Computed values

| crystal | space group | case | method | remark | mean atomic volume [A^3/atom] | measured |
|---|---|---|---|---|---|---|
| strontium iron osmium oxide (SrFeOsO₆) | P312, #149 | - | r²SCAN+U | - | 13.8 | - |
| GaSeTe₂Y₄ | P2/m, #10 | - | r²SCAN+rVV10 | - | 27.0 | - |
| La6CuIn2 | P-62m | - | r2SCAN | - | 32.0 | - |
| SSb | P-3m1, #164 | - | r²SCAN+D3(BJ) | - | 25.6 | - |
| intermetallic ScIrGa₂ | Cmcm, #63 | +3% [010] uniaxial strain | PBEsol | - | 16.5 | - |
| barium strontium telluride (BaSrTe₂) | P4/mmm, #123 | - | PBEsol | - | 39.2 | - |
| cesium thallium cerium fluoride (CsTl₂CeF₆) | P2₁/c, #14 | - | r²SCAN+U | - | 22.8 | - |
| lanthanum copper aluminum selenide (La₂CuAlSe₅) | Cmc2₁, #36 | - | r2SCAN | - | 24.3 | - |
| Cl₂H₄O₂V | C2/m, #12 | - | SevenNet-0 (machine-learned potential) | not the ground state | 13.5 | - |
| BrClPb | Pnma, #62 | - | r²SCAN+rVV10 | - | 27.1 | - |
| rubidium vanadium iodide (RbVI₃) | P6₃/mmc, #194 | - | B3LYP | not the ground state | 43.3 | RbVI3 (P63cm): volume = 37.76 Å³/atom (diffraction) |
| platinum tantalum fluoride (PtTaF₆) | Fm-3m, #225 | - | MACE-MPA-0 (machine-learned potential) | - | 21.3 | - |
| NdFe4Al8 | I4/mmm | - | r2SCAN | - | 14.9 | - |
| vanadium molybdenum oxide (VMoO₅) | P4/n, #85 | - | PBE+U | - | 15.3 | volume = 13.30 Å³/atom (diffraction) |
| PoTe₃Y₄ | Pm-3m, #221 | - | r2SCAN | - | 29.9 | - |
| lutetium aluminum carbide (LuAl₃C₃) | P6₃/mmc, #194 | - | r2SCAN | - | 12.1 | - |
| intermetallic NiCo₂Al₃ | P4/mmm, #123 | - | HSE12s | - | 11.2 | - |
| Y5HfN6 | C2/m | at 10 GPa | HSE12s | - | 13.2 | - |
| zirconium silver gold nitride (Zr₄AgAuN₂) | Amm2, #38 | - | r2SCAN | - | 16.1 | - |
| epsilon-FeSi | P2₁3, #198 | - | HSEsol | - | 11.0 | - |
| BiCaCdK₂Sb | I2₁2₁2₁, #24 | - | PBEsol | - | 34.4 | - |
| francium uranium iodide (Fr₂UI₆) | Fm-3m, #225 | - | r²SCAN+U | - | 49.7 | - |
| intermetallic Sc₁₁Ir₄Ga₉ | Cmmm, #65 | - | r2SCAN | - | 18.3 | - |
| Ba12Ag6Zn | Im-3 | - | r2SCAN | - | 43.4 | - |
| Al₅N₂P₂Sb | I-4m2, #119 | - | PET-OMat-S (machine-learned potential) | - | 17.3 | - |
| Mg6Zn7InTe7Se7 | P1 | - | HSEsol | - | 27.4 | - |
| AlCdGaNa₂Se₈Zn₃ | P1, #1 | - | HSE06 | - | 25.8 | - |
| CaGe₂S₂ | P-3m1, #164 | - | r²SCAN+rVV10 | - | 24.0 | - |
| barium copper tin sulfide (BaCu₂SnS₄) | P3₁21, #152 | - | r2SCAN | - | 23.1 | - |
| thulium silver telluride (TmAgTe₂) | P-3m1, #164 | - | HSE06 | - | 28.3 | - |
| Li2O | Fm-3m | - | PET-OMat-S (machine-learned potential) | - | 8.3 | volume = 8.23 Å³/atom (diffraction) |
| Ni0.75Fe0.25Ta2O6 | P42/mnm | random alloy | r²SCAN+U | - | 11.4 | - |